Computed values

ErPaMoO6 (P42nm)
functional: r²SCAN
remark: 4f levels left out
E_above_hull: 188 meV atom⁻¹
density: 7.94 g cm⁻³
net moment of the non-4f electrons: 2 μB per formula unit

orthorhombic CdN2Sn (Pna2_1, #33)
functional: HSE06
calculated direct gap Eg^dir: 0.85 eV

orthorhombic Al2O4Sr (Ama2, #40), n-type carriers
functional: r2SCAN + spin-orbit coupling
Seebeck coefficient at 600 K and a carrier concentration of 1e+18 cm⁻³: -483 μV/K
Seebeck coefficient at 600 K and a carrier concentration of 1e+19 cm⁻³: -288 μV/K
Seebeck coefficient at 600 K and a carrier concentration of 1e+20 cm⁻³: -116 μV/K

zinc-blende BePo (F-43m)
functional: PBEsol, with the gap widened to HSE06's
optical dielectric constant ε∞ with the gap opened to match HSE06: 8.3
total (electronic + ionic) dielectric constant with the gap shifted to that of HSE06: 9.6

trigonal La2Y (P-3m1, #164)
functional: r²SCAN
plasma frequency: 3.29 eV
Fermi-surface rms average of vF: 3.59 ×10⁵ m/s
electrical resistivity times electron MFP: 17.6 ×10⁻¹⁶ Ω m²
lowest free-carrier plasma energy: 3.07 eV
ħω_p (max): 3.40 eV
product of resistivity and electron mean free path along the most favourable axis: 16.3 ×10⁻¹⁶ Ω m²

rhombohedral Mg4Se3Te (R3m, #160)
functional: r2SCAN and r2SCAN+rVV10
remark: signs depend on the cell's orientation
electro-optical coefficient r13: 0.35 pm/V
electro-optical coefficient r22: -0.27 pm/V
electro-optical coefficient r51: 0.23 pm/V

Hg0.0625Cd0.9375S0.75Te0.25/Hg0.6875Mg0.3125Se0.8125Te0.1875 heterostructure, coherently strained to (001)-oriented GaSb
functional: HSE06 + spin-orbit coupling
CBM of Hg0.6875Mg0.3125Se0.8125Te0.1875 relative to Hg0.0625Cd0.9375S0.75Te0.25: -0.537 eV
VBM of Hg0.0625Cd0.9375S0.75Te0.25 relative to Hg0.6875Mg0.3125Se0.8125Te0.1875: -0.181 eV
calculated band gap of Hg0.0625Cd0.9375S0.75Te0.25: 1.306 eV
calculated band gap of Hg0.6875Mg0.3125Se0.8125Te0.1875: 0.588 eV

tetragonal Si4W3 (I4/mmm, #139), +2.25% shear strain between [110] and [001]
functional: PBEsol
lowest q = 0 optical phonon frequency ν_opt (minus sign if imaginary): 127.6 cm⁻¹

tetragonal Ca2HSb (P4/nmm, #129)
functional: HSE06
calculated electronic band gap: 0.99 eV

FeNi2CuN (P4/mmm)
functional: r²SCAN
principal component of the electric field gradient at the copper site: -0.66 ×10²¹ V/m²
asymmetry parameter of the electric field gradient at Cu: 0.00
magnitude of the Cu quadrupole coupling constant: 3.51 MHz
Cu NQR frequency ν_NQR (highest line): 1.76 MHz
principal component of the electric field gradient at the nitrogen site: -0.81 ×10²¹ V/m²
asymmetry parameter of the electric field gradient at N: 0.00

FeB-type SiTi (Pnma, #62), (110) face, 6.3 Å film
functional: HSE06
remark: doubtful: it includes the strain energy of another functional's geometry
surface formation energy: 2.01 J m-2

orthorhombic BaGe4Rh2S6 (Pbca, #61), oxygen at the sulfur position (O_{S}), site 8c at 0.01 0.11 0.96
functional: r2SCAN with HSE06 band edges
zero-phonon line (ZPL) for hole capture at q = -2: 1.22 eV
lattice reorganization energy λ (h⁺ capture, initial q = -2): 0.49 eV
average phonon energy ⟨ħω⟩ for hole trapping at a defect of charge -2: 27 meV
classical barrier for nonradiative hole capture in charge state -2: 0.27 eV
free-to-bound emission peak (radiative hole capture, initial q = -2): 0.73 eV
PL FWHM (300 K, hole capture, initial charge -2): 0.39 eV

monoclinic C2CsO6Sc (C2/c, #15)
functional: r²SCAN
effective mass of electrons along the crystallographic b axis: 0.90 m_0
mn* at 6° to the bc-plane normal: 1.0 m_0
electron effective mass along a direction 6° from [001]: 2.0 m_0

Li5Ba6Cu5MgGe4Si2S24 (P1)
functional: r²SCAN
shear modulus: 27 GPa
Young's modulus E: 67 GPa

Fe2AsI8 (Cm)
functional: r2SCAN+U+rVV10
shortest Fe–I bond length: 2.51 Å
shortest As–I bond length: 2.77 Å

Fe4Pt (I4/m), (110) surface, ending in Fe over Fe and Fe and, on the other side, ending in Pt over Fe
functional: r²SCAN
averaged surface energy E_surf: 2.41 J m-2
directionally averaged mean tensile surface stress f: 2.5 N/m

triclinic CuMn5O24P6 (P1, #1)
functional: r2SCAN+U
E_above_hull: 72 meV atom⁻¹
density: 3.58 g cm⁻³

orthorhombic CuSnTe3Y (Cmcm, #63)
functional: r2SCAN+rVV10
energy separation ΔE to the next valence band: 0.01 eV

cubic TaN(100) with a ZrSiO4(110) overlayer
functional: r2SCAN+rVV10
remark: this method missed its lab check
out-of-plane optical permittivity ε∞,⊥ of the film: 3.83

Ca2MgAsP (Cmc21), holes
functional: r2SCAN + spin-orbit coupling
peak thermoelectric power factor per relaxation time at 300 K for a thermopower magnitude of 100 μV/K or more: 7.6 ×10¹⁰ W/(m K² s)

monoclinic C4H4N8O2 (P2_1/c, #14), -2.4% uniaxial strain along [001]
functional: MACE-MPA-0+D3(BJ) (machine-learned potential)
volume: 10.9 A^3/atom
experimental value: unstrained C4H4N8O2 (P21/c): volume 10.03 Å³/atom (153 K, diffraction)

V2MnCoIr2Al2 (P-4m2)
functional: r²SCAN
reflectance dip wavelength: 580 nm
reflectivity at the dip: 46 %

AuIn2Cu2Sb (R-3m)
functional: HSE06
calculated electronic band gap: 0.00 eV

baddeleyite-type TiO2 (P21/c)
functional: evGW@r2SCAN
calculated electronic band gap: 4.39 eV
experimental value: TiO2 (TiO2(B)): band gap 3.0 eV (n-type)